Simulation summary

r²SCAN+rVV10 run on ZrGeTe [P4/nmm] finished: formation energy = -0.92 eV/atom
r2SCAN run on GaBAsSb [R3m], biaxially strained by +2.4% in the (0001) plane finished: strain normal to the (0001) plane = -0.738 %
r2SCAN run on ThYN2(001) [I41/amd] finished: work function = 1.90 eV
LDA run on NiPtSi2 [Pmn21], biaxially strained by -1.6% in the (001) plane finished: density of states within about 0.2 eV of the Fermi level = 0.295 states/eV per atom, energy relative to the unstrained cell = 6.789 meV/atom, mean in-plane stress, positive in tension = -4.967 GPa
r²SCAN+rVV10 run on CdBi2S4 [C2/m] finished: net magnetic moment = 0.00 μB/atom
PBEsol run on L12 zirconium trialuminide finished: density = 4.238 g/cm³, mean distance to the nearest neighbour = 2.878 Å, lattice constant a = 4.071 Å, mean distance from the Al site to its 12 nearest neighbours = 2.878 Å; vs experiment: a = 4.05 Å (L12 (α′, metastable)); ZrAl3 (tetragonal, I4/mmm): density = 4.1 g/cm³
PBE run on spinel zinc rhodium oxide finished: volume = 11.4 Å³/atom; vs experiment: volume = 11.12 Å³/atom (diffraction)
HSE06 run on Cs2GeBr6 [Fm-3m] finished: calculated band gap = 1.80 eV
r²SCAN+rVV10 run on RhFeO3 [R-3] finished: formation energy = -1.29 eV/atom
PET-OMat-S (machine-learned potential) run on LiBGeO4 [I-4], biaxially strained by +0.8% in the (001) plane finished: volume = 10.4 Å³/atom; vs experiment: unstrained LiBGeO4 (I-4): volume = 9.99 Å³/atom (diffraction)
VASP (PBEsol with hybrid band edges) run on GaN:Mg (22% AlN, [Mg] = 10^15.5 cm⁻³, growth temperature 880 °C, anion share 1) finished: acceptor level = 0.681 eV
r²SCAN, for the best-conducting or the mean polarisation run on InAu2Sc [Fm-3m] (remark: above a zero of ε1 at 3.78 eV that is too damped to count) finished: energy of the lowest plasmon for the best-conducting or the mean polarisation = 11.87 eV
PBEsol+DMFT at 600 K with U = 7 eV, paramagnetic run on TiMgSeCl3 [P3m1], u: 7.0, double counting: following, kelvin: 600 finished: paramagnet's gap by DMFT = 0.0 eV, mass enhancement by DMFT = 2.2, electronic heat capacity coefficient γ by DMFT, per formula unit = 27.1 mJ/(mol K²), paramagnet's largest lasting local moment along one axis by DMFT = 0.7 μB, largest instantaneous local moment along one axis by DMFT = 1.54 μB
HSEsol run on CdCu2SiSe4 [I-4] finished: calculated least direct gap = 1.71 eV, density = 5.50 g/cm³, energy above competing phases = 18 meV/atom
r2SCAN run on ThSn2 [Cmcm] finished: volume = 28.6 Å³/atom; vs experiment: volume = 27.79 Å³/atom (diffraction)
PBEsol run on dolomite (MgCaC2O6), at p = 4 GPa finished: elastic constant C33 = 126.8 GPa, elastic constant C44 = 46.54 GPa, Poisson's ratio (Hill average) = 0.313, longitudinal speed of sound in a polycrystal = 7.769 km/s, transverse speed of sound in a polycrystal = 4.050 km/s, elastic Debye temperature = 621.9 K; vs experiment: MgCaC2O6 (R-3) at ambient pressure: C33 = 112.8 GPa (ultrasonic), C44 = 39.8 GPa (ultrasonic), Debye temperature = 602.5 K (single crystal, 298 K, from elastic constants, Hill average from single-crystal elastic constants, ultrasonic pulse); MgCaC2O6 (dolomite, R-3) at ambient pressure: longitudinal speed of sound = 7.007 km/s, transverse speed of sound = 3.96 km/s; MgCaC2O6 (trigonal, R-3) at ambient pressure: Poisson's ratio = 0.292 (298 K, Hill average of single-crystal stiffnesses, ultrasonic pulse)